Cs₃BaPb₂Po(CO₃)₂F₃ (P3m1, #156) was studied in PBE0, where its magnetization M equals 0.00 Bohr magnetons per atom.

Within TASK, CuTaVO6 (P-1) (P-1 order with 67% unlike pairs) (remark: not the ground state) is found to have a magnetization M of 0.11 Bohr magnetons per atom.

YSc₂ (Cmcm, #63) was studied in r2SCAN meta-GGA, where its magnetization M equals 0.68 Bohr magnetons per atom.

Within DFT (PBEsol), CsNaVF₂Br₄ (I4̄m2, #119) is found to have a magnetization M of 0.11 Bohr magnetons per atom.

Within r2SCAN meta-GGA, ZrV₆Sn₄ (R3̄m, #166) is found to have a magnetization M of 0.03 Bohr magnetons per atom.

Fe2InO4 (C2/m) was studied in r2SCAN meta-GGA, where its magnetization M equals 0.00 Bohr magnetons per atom.

Within r2SCAN meta-GGA, FePd₁₂Cu₃ (P4/mmm, #123) is found to have a magnetization M of 0.35 Bohr magnetons per atom.

Within r2SCAN meta-GGA, CaMnCr4Se8 (F-43m) is found to have a magnetization M of 1.21 Bohr magnetons per atom.

Within r2SCAN meta-GGA, Ba₄Sr₅ (I4/mmm, #139) is found to have a magnetization M of 0.00 Bohr magnetons per atom.

Experiment gives FeCo2Sn (Fm-3m) a saturation moment per atom of 1.295 μB (film, 5 K, magnetometry). Within DFT-LDA, FeCo₂Sn (P4/mmm, #123) is found to have a magnetization M of 1.26 Bohr magnetons per atom.

NiSnCl₆ (P3̄1c, #163) was studied in r2SCAN+U+rVV10, where its magnetization M equals 0.00 Bohr magnetons per atom.

Within r2SCAN+rVV10, FrAgPaS₃ (Cmcm, #63) is found to have a magnetization M of 0.00 Bohr magnetons per atom.

PuHIBr (R3m, #160) was studied in r2SCAN+rVV10, where its magnetization M equals 0.00 Bohr magnetons per atom.

Experimentally, Fe3Al (Fm-3m) has a saturation moment per atom of 1.3 μB. D03-ordered Fe₃Al was studied in r2SCAN meta-GGA, where its magnetization M equals 1.73 Bohr magnetons per atom.

Within r2SCAN meta-GGA, GaAl₆Sb₇ (R3m, #160) is found to have a magnetization M of 0.00 Bohr magnetons per atom.

Within r2SCAN+rVV10, C₁₀H₁₈CuN₄O₁₄P₄ (P1̄, #2) is found to have a magnetization M of 0.02 Bohr magnetons per atom.

ScTi₂Ga₄ (I4/mmm, #139) was studied in r2SCAN meta-GGA, where its magnetization M equals 0.00 Bohr magnetons per atom.

LiRuF₆ (P312, #149) (ε_biax = +1% in the (112̄0) plane) was studied in HSE06 hybrid DFT, where its magnetization M equals 0.38 Bohr magnetons per atom.

MnCo₃Ni₁₂ (P4/mmm, #123) was studied in r2SCAN meta-GGA (remark: doubtful: the cell isn't fully relaxed), where its magnetization M equals 1.14 Bohr magnetons per atom.

Within HSE06 hybrid DFT, HfSnO₃ (R3m, #160) is found to have a magnetization M of 0.00 Bohr magnetons per atom.

Within HSE06 hybrid DFT, Y₂Ge₃N₄ (P4̄2₁m, #113) is found to have a magnetization M of 0.00 Bohr magnetons per atom.

Na₂LiRuF₆ (P2₁/c, #14) was studied in r2SCAN meta-GGA, where its magnetization M equals 0.10 Bohr magnetons per atom.

Within r2SCAN meta-GGA, Sc5SeS4 (R-3m) is found to have a magnetization M of 0.00 Bohr magnetons per atom.

Eu₂BrClF₂ (P4mm, #99) was studied in r2SCAN meta-GGA, where its magnetization M equals 2.33 Bohr magnetons per atom.